La2ThSe5 (Pnma)
functional: Boltzmann equation in r2SCAN
off-diagonal fraction κ_OD/κ_L at room temperature (BTE, r2SCAN): 14.20 %
ratio of largest to smallest principal lattice thermal conductivity at room temperature from the phonon Boltzmann equation at the r²SCAN level: 1.24
minimum over directions of the lattice thermal conductivity κ_l at room temperature from r2SCAN Boltzmann transport: 1.40 W/m·K
r2SCAN BTE mode-averaged phonon linewidth normalized by frequency at room temperature: 1.58 %
isotropic average of the lattice thermal conductivity at room temperature at the r2SCAN level: 1.58 W/m·K

HfSe3 (P21/m)
functional: Boltzmann equation in r2SCAN+rVV10
off-diagonal fraction κ_OD/κ_L at room temperature (BTE, r2SCAN): 2.26 %
ratio of largest to smallest principal lattice thermal conductivity at room temperature from the phonon Boltzmann equation at the r²SCAN level: 9.35
minimum over directions of the lattice thermal conductivity κ_l at room temperature from r2SCAN Boltzmann transport: 0.86 W/m·K
r2SCAN BTE mode-averaged phonon linewidth normalized by frequency at room temperature: 2.17 %
isotropically averaged lattice contribution to the thermal conductivity at room temperature (vdW-corrected r2SCAN): 4.4 W/m·K

Sc2InO (Cmcm)
functional: Boltzmann equation in r2SCAN
off-diagonal fraction κ_OD/κ_L at room temperature (BTE, r2SCAN): 1.25 %
r2SCAN BTE mode-averaged phonon linewidth normalized by frequency at room temperature: 1.01 %

spinel ZnGa2O4 (Fd-3m)
functional: Boltzmann equation in r2SCAN
off-diagonal fraction κ_OD/κ_L at room temperature (BTE, r2SCAN): 3.00 %
ratio of largest to smallest principal lattice thermal conductivity at room temperature from the phonon Boltzmann equation at the r²SCAN level: 1.00
minimum over directions of the lattice thermal conductivity κ_l at room temperature from r2SCAN Boltzmann transport: 23.80 W/m·K
r2SCAN BTE mode-averaged phonon linewidth normalized by frequency at room temperature: 1.50 %
orientation-averaged phonon thermal conductivity at room temperature from r²SCAN Boltzmann transport calculations: 23.80 W/m·K
mean phonon thermal conductivity κ_ph at room temperature and 20 nm grain size calculated with the r2SCAN functional: 5.4 W/m·K
lab value: thermal conductivity = 22.1 W/(m K) (single crystal, 295 K, laser flash diffusivity)